* triclinic C₂₆H₂₆Cu₂N₈O₈ (P-1, triclinic): r²SCAN+rVV10 shear modulus 9.3 GPa, Young's modulus 23.8 GPa, Poisson ratio 0.28, density 1.70 g/cm³, hydrostatic bulk modulus 13.0 GPa, universal anisotropy index 5.4
* orthorhombic Rh₅In₆ (Immm, orthorhombic): DFT-r2SCAN absorption of a small sphere in water (400 to 700 nm) 22 μm²/μm³, absorption of a small sphere in water (700 to 1350 nm) 6.2 μm²/μm³
* tetragonal Cd₂SiO₄ (I-42m, tetragonal): DFT-r2SCAN calculated band gap 2.26 eV
* triclinic C₁₀H₁₆O₅ (P1, triclinic), at 2 GPa: HSE06+D3 lattice constant a 5.665 Å, lattice constant b 6.290 Å, lattice constant c 7.033 Å, density 1.584 g/cm³, mean distance to the nearest neighbour 1.133 Å
* monoclinic SnWO₄ (P2₁/c, monoclinic), holes in the valence band: HSE06 with spin–orbit coupling Seebeck coefficient at 600 K (doping 1e+18 per cm³) 723 μV/K, Seebeck coefficient at 600 K (doping 1e+19 per cm³) 525 μV/K, Seebeck coefficient at 600 K (doping 1e+20 per cm³) 326 μV/K, Seebeck coefficient at 600 K (doping 1e+21 per cm³) 132 μV/K
* tetragonal Cs₃SbBr₇ (P4/mbm, tetragonal): r²SCAN+rVV10 formation energy -1.40 eV/atom
* rhombohedral La₂OSeF₂ (R-3m, rhombohedral), La monovacancy, 6c site (0, 0, 0.13), most favorable growth conditions for this defect: r²SCAN with HSE06 band edges formation energy with Fermi level in mid gap 2.10 eV
* Sr2CaMg9 (R-3m): DFT-r2SCAN volume 29.0 Å³/atom
* monoclinic YAg₄Zn (C2/m, monoclinic): DFT-r2SCAN interband ε2 (0.5 eV) 91, interband ε2 (0.75 eV) 56, interband ε2 (1 eV) 35, interband ε2 (1.25 eV) 26, interband ε2 (1.5 eV) 21, interband ε2 (2 eV) 17
* tetragonal Y₄InTe₂S (I4/mmm, tetragonal): DFT-PBEsol formation energy -1.29 eV/atom
* tetragonal Ba₂Cu₄GeSb₃ (P-4m2, tetragonal): DFT-r2SCAN states at Fermi level with spin-orbit coupling 0.33 per eV per atom
* tetragonal MgCo₂Ga (P4/mmm, tetragonal): r²SCAN with spin–orbit coupling orbital moments (spins along a, Co) 0.083 μB
* famatinite-type In₀.₂₅Ga₀.₇₅N(111) surface: DFT-r2SCAN (remark: may be polar) surface energy 2.34 J/m2
* tetragonal Cs₂GeCl₅Br (I4mm, tetragonal): DFT-HSE06 calculated smallest direct gap 3.237 eV
* cubic Li₆CaCl₈ (Fm-3m, cubic): r²SCAN shifted to the HSE06 gap onset of direct absorption at 10 per μm 7.62 eV, direct absorption at 589 nm 0.00 per μm, efficiency of an ideal solar cell 0.5 μm thick by direct absorption 0.0 %
* monoclinic Ag₆Si₂O₇ (P2/c, monoclinic): DFT-r2SCAN magnetic moment 0.00 μB/atom
* monoclinic Al₄SiO₈ (C2/m, monoclinic), P dopant on a Si site: DD-RSH-CAM transition level above valence band (+1/0) 6.41 eV, transition level below conduction band (+1/0) 2.49 eV, transition level above valence band (0/-1) 6.63 eV, transition level below conduction band (0/-1) 2.27 eV
* monoclinic Ga₂S₃ (C2/c, monoclinic): DFT-r2SCAN density 3.44 g/cm³, energy above competing phases 49 meV/atom, cohesive energy 3.65 eV/atom [measured: Ga2S3 (Cc): cohesive energy = 3.92 eV per atom (heats of formation); Ga2S3 (β): density = 3.63 g/cm³ (300 K)]
* monoclinic AlH₇B₂P₂O₁₃ (C2/c, monoclinic): DFT-r2SCAN energy above hull 7 meV/atom, cohesive energy 5.02 eV/atom, density 2.48 g/cm³
* interstitial copper at the interface of germanium grown on (110)-oriented silicon, 1.59 x 10^14 cm^-2: DFT-r2SCAN (remark: another sort of site lies lower) energy relative to the main interface site (as an interstitial, in the interior of Si) -0.03 eV, energy relative to the main interface site (as an interstitial, in the interface) 0.00 eV, energy relative to the main interface site (in place of Ge, in the second atomic layer of Ge) -0.26 eV, energy relative to the main interface site (as an interstitial, in the interior of Ge) 0.45 eV, energy relative to the main interface site (in place of Ge, in the interior of Ge) -0.38 eV
* hexagonal Hf₃Cu₄Si₂ (P-62m, hexagonal): DFT-r2SCAN mean phonon frequency (Hf) 122 cm-1, mean phonon frequency (Cu) 173 cm-1, mean phonon frequency (Si) 340 cm-1
* orthorhombic Nb₃Zr₂W₃ (Immm, orthorhombic): DFT-r2SCAN bulk modulus 171 GPa
* monoclinic Ca₄Pd₃Ag₂ (C2/m, monoclinic): DFT-r2SCAN nearest neighbours (Pd–Pd) 2.68 Å, nearest neighbours (Pd–Ag) 2.83 Å, nearest neighbours (Ca–Pd) 2.91 Å
* tetragonal LiCuIn₂Se₄ (I-42m, tetragonal): PBE0-1/3 calculated band gap 2.65 eV [measured: LiCuIn2Se4 (alloy, I-42d): band gap = 1.5 eV]
* CaAl2Si2-type BaMg₂As₂ (P-3m1, trigonal): DFT-r2SCAN energy relative to the I4/mmm structure -33.30 meV/atom
* orthorhombic Ta₃AlC(001) surface (Cmcm, orthorhombic): DFT-r2SCAN surface energy 2.56 J/m2
* triclinic Na₅Ge₂Se₅ (P-1, triclinic): r²SCAN+rVV10 volume 24.7 Å³/atom
* RhIn6Bi2 (P-62m): r²SCAN+rVV10 states at the Fermi level 0.40 per eV per atom
* triclinic GdGe₃₉SbTe₈Se₃₁ (P1, triclinic): DFT-r2SCAN formation energy -0.17 eV/atom
* trigonal CoPdCu₂In (P3m1, trigonal): DFT-r2SCAN (remark: not the ground state) density 8.868 g/cm³, mean distance to the nearest neighbour 2.507 Å, lattice constant a 4.062 Å, lattice constant c 5.336 Å, mean distance from the Cu site to its 11 nearest neighbours 2.618 Å
* monoclinic InIrSe₃ (C2/m, monoclinic): DFT-r2SCAN vibrational free energy (50 K) 28 meV/atom, vibrational free energy (100 K) 24 meV/atom, vibrational free energy (200 K) 3 meV/atom, vibrational free energy (298 K) -29 meV/atom, vibrational free energy (600 K) -171 meV/atom, vibrational free energy (1000 K) -417 meV/atom
* monoclinic Li₂CuO₂ (C2/m, monoclinic): r²SCAN and HSE06 static dielectric constant 7.6